First-principles data

- Mn2SiO4 [No. 70]: r2SCAN+U largest atomic magnetic moment 4.15 μB, magnetisation μ0M 0.00 T, energy by which FM order is favored over the best competing order -37 meV per magnetic atom; vs expt.: Mn2SiO4 (orthorhombic, Pnma): ordered moment = 5 μB (for Mn, 4.2 K)
- NiPr2BaO5 [No. 71]: r2SCAN+U (remark: 4f moments left out) largest atomic magnetic moment 1.62 μB, magnetisation μ0M 0.00 T, energy by which FM order is favored over the best competing order -50 meV per magnetic atom
- CePtSi [I41md]: GGA-PBE largest atomic magnetic moment 0.43 μB, magnetisation μ0M 0.09 T, absolute spin polarisation at the Fermi level 35 %, energy by which FM order is favored over the best competing order 2 meV per magnetic atom
- CrSr2Cl6 [No. 2]: r2SCAN+rVV10 largest atomic magnetic moment 3.37 μB, magnetisation μ0M 0.00 T, energy by which FM order is favored over the best competing order -1.3 meV per magnetic atom
- LaFeNi4 [P63/mmc]: r²SCAN largest atomic magnetic moment 2.98 μB, magnetisation μ0M 0.59 T, absolute spin polarisation at the Fermi level 51 %, energy by which FM order is favored over the best competing order 36 meV per magnetic atom; vs expt.: LaFeNi4 (alloy, P6/mmm): ordered moment = 2.11 μB (for Fe, 20 K, neutron powder diffraction)
- V4HO5 [No. 5]: HSE largest atomic magnetic moment 1.77 μB, magnetisation μ0M 0.00 T, energy by which FM order is favored over the best competing order -70 meV per magnetic atom
- ordered CsCrBr2.5Cl0.5 [No. 65]: r2SCAN+U+rVV10 largest atomic magnetic moment 3.60 μB, magnetisation μ0M 0.31 T, energy by which FM order is favored over the best competing order 4 meV per magnetic atom
- zinc-blende CoN: r²SCAN largest atomic magnetic moment 1.12 μB, magnetisation μ0M 0.00 T, absolute spin polarisation at the Fermi level 0.0 %, energy by which FM order is favored over the best competing order -37.1 meV per magnetic atom
- NpNa3O4 [No. 69]: r²SCAN largest atomic magnetic moment 1.71 μB, magnetisation μ0M 0.00 T, energy by which FM order is favored over the best competing order -1 meV per magnetic atom
- MnCdOF2 [No. 63]: r2SCAN+U largest atomic magnetic moment 4.06 μB, magnetisation μ0M 0.00 T, energy by which FM order is favored over the best competing order -39 meV per magnetic atom
- Cu4GeO8 [No. 216]: r²SCAN largest atomic magnetic moment 0.94 μB, magnetisation μ0M 0.00 T, energy by which FM order is favored over the best competing order -17.5 meV per magnetic atom
- SrVF6 [Fm-3m]: r2SCAN+U (remark: the magnetic order is undecided) largest atomic magnetic moment 0.79 μB, magnetisation μ0M 0.08 T, energy by which FM order is favored over the best competing order 0.0 meV per magnetic atom
- CoGd2BaO5 [No. 71]: r2SCAN+U largest atomic magnetic moment 6.85 μB, magnetisation μ0M 0.00 T, energy by which FM order is favored over the best competing order -21 meV per magnetic atom
- Gd2ZnGeO6 [P21/c]: r²SCAN largest atomic magnetic moment 6.86 μB, magnetisation μ0M 0.00 T, energy by which FM order is favored over the best competing order -2 meV per magnetic atom
- TcCr2Li4O7 [No. 8]: r2SCAN+rVV10 largest atomic magnetic moment 2.33 μB, magnetisation μ0M 0.00 T, energy by which FM order is favored over the best competing order -148 meV per magnetic atom
- tetragonal perovskite MnKF3 [No. 140]: r2SCAN+rVV10 largest atomic magnetic moment 4.19 μB, magnetisation μ0M 0.00 T, energy by which FM order is favored over the best competing order -51 meV per magnetic atom; vs expt.: MnKF3 (Pnma): ordered moment = 4.8 μB (for Mn, give or take 0.2, at 10 K, by neutron diffraction, on a powder)
- Ni2F5 [No. 15]: r2SCAN+U largest atomic magnetic moment 1.71 μB, magnetisation μ0M 0.00 T, energy by which FM order is favored over the best competing order -6 meV per magnetic atom
- VP3O4 [No. 85]: r2SCAN+U largest atomic magnetic moment 1.46 μB, magnetisation μ0M 0.00 T, energy by which FM order is favored over the best competing order -8 meV per magnetic atom
- Hg3Cu2S2Cl6 [No. 2]: r2SCAN+rVV10 largest atomic magnetic moment 0.57 μB, magnetisation μ0M 0.00 T, energy by which FM order is favored over the best competing order -1 meV per magnetic atom
- U2Sb [No. 62]: r²SCAN largest atomic magnetic moment 1.87 μB, magnetisation μ0M 0.43 T, absolute spin polarisation at the Fermi level 54 %, energy by which FM order is favored over the best competing order 14 meV per magnetic atom
- VMnSr2O6 [No. 225]: PBE+U largest atomic magnetic moment 3.53 μB, magnetisation μ0M 0.00 T, absolute spin polarisation at the Fermi level 0.0 %, energy by which FM order is favored over the best competing order -6 meV per magnetic atom
- LiMg24Zr4 [I-43m]: r²SCAN largest atomic magnetic moment 0.73 μB, magnetisation μ0M 0.00 T, absolute spin polarisation at the Fermi level 0.0 %, energy by which FM order is favored over the best competing order -31 meV per magnetic atom
- Os2LiB [No. 194]: r²SCAN largest atomic magnetic moment 0.22 μB, magnetisation μ0M 0.15 T, absolute spin polarisation at the Fermi level 22 %, energy by which FM order is favored over the best competing order 1 meV per magnetic atom
- Fe5O8 [No. 2]: r2SCAN+U largest atomic magnetic moment 3.88 μB, magnetisation μ0M 0.35 T, energy by which FM order is favored over the best competing order -176 meV per magnetic atom
- MnCoF4 [No. 65]: r2SCAN+U largest atomic magnetic moment 4.26 μB, magnetisation μ0M 0.31 T, energy by which FM order is favored over the best competing order -23 meV per magnetic atom
- RhNiO3 [No. 161]: r²SCAN largest atomic magnetic moment 1.17 μB, magnetisation μ0M 0.24 T, absolute spin polarisation at the Fermi level 100 %, energy by which FM order is favored over the best competing order 51 meV per magnetic atom
- Bi2Mn2Ca [No. 164]: r2SCAN+rVV10 largest atomic magnetic moment 4.31 μB, magnetisation μ0M 0.00 T, energy by which FM order is favored over the best competing order -216 meV per magnetic atom; vs expt.: ordered moment = 3.85 μB (trigonal CaAl2Si2-type, for Mn, neutron diffraction)
- CsNiCl3 [P63/mmc]: r2SCAN+rVV10 largest atomic magnetic moment 1.59 μB, magnetisation μ0M 0.00 T, energy by which FM order is favored over the best competing order -5.6 meV per magnetic atom; vs expt.: ordered moment = 1.1 μB (for Ni, neutron diffraction)
- Ni2CuO3 [No. 12]: r²SCAN largest atomic magnetic moment 1.57 μB, magnetisation μ0M 0.00 T
- Co2BaSe4 [No. 87]: r²SCAN largest atomic magnetic moment 1.84 μB, magnetisation μ0M 0.00 T, absolute spin polarisation at the Fermi level 0.0 %, energy by which FM order is favored over the best competing order -168 meV per magnetic atom
- o-MnLiO2: HSE largest atomic magnetic moment 3.25 μB, magnetisation μ0M 0.00 T, energy by which FM order is favored over the best competing order -94 meV per magnetic atom; vs expt.: ordered moment = 3.69 μB (for Mn, at 11 K, by neutron diffraction, on a powder)
- Zr2YLa2Si4 [No. 7]: r²SCAN largest atomic magnetic moment 0.48 μB, magnetisation μ0M 0.11 T, absolute spin polarisation at the Fermi level 23 %, energy by which FM order is favored over the best competing order 12 meV per magnetic atom